Task: estimate the r²SCAN result for trigonal Al6Ag2CoRu (space group P3m1) (-2.4% biaxial strain in the (10-10) plane).
Answer: density of states N(E) averaged over approximately EF ± 0.2 eV 0.338 states/eV per atom, ΔE vs. the undeformed cell 14.90 meV/atom and average in-plane stress (tensile positive) -6.386 GPa

Task: estimate the r²SCAN+rVV10 result for C13H15NO2 (space group P-1).
Answer: E above hull 225 meV/atom, atomization energy per atom 4.82 eV per atom and ρ 1.37 g cm⁻³

Q: What does r²SCAN+rVV10 shifted to the HSE06 gap give for triclinic C7H7NS4W (space group P-1)?
A: The refractive index n at 47° from [010] (λ = 589 nm) is 2.23, the refractive index at 589 nm in a direction 41° from the a axis is 2.40 and the principal index of refraction at λ = 589 nm with vibration direction 33° from c is 2.59.

Q: What does r²SCAN with HSE06 band edges give for LaB6 on AlN(0001) (remark: this method failed its lab check)?
A: The Schottky barrier Φn is 2.21 eV and the Schottky barrier Φp is 3.40 eV.

Q: What does rev-vdW-DF2 give for orthorhombic LiSi2P3 (space group Imm2)?
A: The V/N is 19 A^3/atom.

Q: What does r²SCAN give for Zr2Ta3NbN2 (space group P4mm)?
A: The V/N is 15 A^3/atom.

Q: What does GGA-PBEsol give for rhombohedral Sn2MgAs2 (space group R-3m)?
A: The V/N is 24 A^3/atom.

Task: estimate the GGA-PBEsol result for monoclinic CrCa2SbO6 (space group C2/m).
Answer: net spin moment 0.3 μB/atom
Experimentally, CrCa2SbO6 (P21/c) has a saturation moment per atom of 0.236 μB (powder, 5 K, magnetometry).

Q: What does r²SCAN+U+rVV10 give for VI2Br (space group C2/m)?
A: The mh* (∥ layers) is 1.0 mₑ, the hole DOS mass mdh is 1.1 mₑ, the NV (300 K) is 3.1e+19 per cm³, the spacing between the uppermost valence band and the next one of like spin is 0.27 eV and the energy spacing ΔE between the α- and β-spin valence-band tops is 0.25 eV.

Task: estimate the r²SCAN result for orthorhombic Pt6ZrSc5 (space group Immm).
Answer: average Sc Bader charge 1.68 e, average Zr Bader charge 1.82 e and average Pt Bader charge -1.71 e

Task: estimate the HSE result for tetragonal Fe4HfGe6 (001) (space group I-42m) (4.3 Å film).
Answer: net spin moment 1.1 μB/atom

Task: estimate the r²SCAN+rVV10 result for InAtBr2 (space group C2/m).
Answer: E above hull 3 meV/atom, ρ 5.76 g cm⁻³ and formation energy with SOC -0.784 eV per atom

Q: What does HSE12s give for hexagonal Sn2MgFe3 (space group P6/mmm) (remark: doubtful)?
A: The lowest Γ-point phonon frequency excluding acoustic modes (imaginary reported as negative) is -82.35 cm-1.

Task: estimate the r²SCAN+rVV10 result for tetragonal CdHg2MgSe4 (space group I-42m).
Answer: ρ 6.32 g cm⁻³, decomposition energy ΔEd (compound minus competing phases) 28 meV/atom and atomization energy per atom 2.58 eV per atom

Task: estimate the r²SCAN result for La4NiSn (space group P21/m).
Answer: La–Ni nearest-neighbor distance 2.68 Å and La–Sn nearest-neighbor distance 3.30 Å

Task: estimate the r²SCAN result for rock-salt CaS (space group Fm-3m).
Answer: Fröhlich-model mass m* of valence-band holes 0.73 mₑ and Fröhlich-model mass m* of conduction electrons 0.47 mₑ

Q: What does r²SCAN give for CaNiIrGe2 (space group I-4m2)?
A: The average Ca Bader charge is 1.42 e, the average Ni Bader charge is -0.09 e, the average Ir Bader charge is -1.04 e and the average Ge Bader charge is -0.14 e.

Q: What does r²SCAN+rVV10 give for orthorhombic PuAlBa2S5 (space group Cmc2_1)?
A: The spontaneous magnetization is 0.24 T.

Task: estimate the r²SCAN+rVV10 result for RaSr2Te3 (space group P-3m1).
Answer: average Ra Bader charge 1.43 e, average Sr Bader charge 1.49 e and average Te Bader charge -1.47 e

Task: estimate the r²SCAN result for orthorhombic PtRu2Sc8 (space group Imm2).
Answer: L* value 75, CIELAB a* (+ red, − green) 1, CIELAB b* (+ yellow, − blue) 2 and CIE 1976 a,b chroma 2

Task: estimate the r²SCAN result for orthorhombic Rh5CoFe6 (space group Immm).
Answer: net spin moment 2.2 μB/atom

Task: estimate the BLYP result for tetragonal In4AgNi (space group P4/mmm).
Answer: lowest Γ-point phonon frequency excluding acoustic modes (imaginary reported as negative) 47.99 cm-1

Q: What does PET-OMat-S (machine-learned potential) give for tetragonal AlRu (space group P4/mmm)?
A: The V/N is 14 A^3/atom.
As measured, AlRu (Pm-3m) has a volume of 13.39 Å³/atom (diffraction).

Task: estimate the r²SCAN result for GaTaO4 (space group Pnc2).
Answer: E above hull 27 meV/atom, atomization energy per atom 6.35 eV per atom, ρ 8.19 g cm⁻³ and formation energy with SOC -2.658 eV per atom

Q: What does r²SCAN+D3(BJ) give for As at the Te position (site 2 of 4) in trigonal WTaS2Te2 (space group P3m1) (1 in 12)?
A: The cell length a is 3.361 Å, the c is 26.61 Å, the average distance from the dopant site to its 3 nearest neighbors is 2.614 Å and the per-atom volume change ΔV/V0 is -1.350 %.

Q: What does MACE-MPA-0 (machine-learned potential) give for orthorhombic TiHf3N4 (space group Pmmm)?
A: The heat of formation is -1.8 eV per atom.

Task: estimate the GGA-PBEsol result for orthorhombic KFr3BrCl3 (space group Amm2).
Answer: V/N 42 A^3/atom

Task: estimate the HSE06+D3(BJ) result for Au2BrI (space group P-421m) (at 0.5 GPa) (remark: without LO-TO splitting).
Answer: maximum zone-center phonon frequency (no LO-TO splitting) 242 cm-1

Q: What does r²SCAN give for Ca2AgGa (space group Fm-3m)?
A: The heat of formation is -0.4 eV per atom.

Q: What does r²SCAN+rVV10 with HSE06 band edges give for an orthorhombic ScGe(111)/orthorhombic YF3(010) Schottky contact (remark: this method failed a lab check: a barrier's change between two metals on one substrate)?
A: The Schottky barrier Φn is 3.06 eV and the Schottky barrier Φp is 7.26 eV.

Task: estimate the r²SCAN+U result for orthorhombic KVO6S (space group P2_12_12_1).
Answer: heat of formation -2.1 eV per atom

Task: estimate the r²SCAN result for tetragonal AmCs2O4 (space group I4/mmm).
Answer: electron effective mass in the ab plane 2.8 mₑ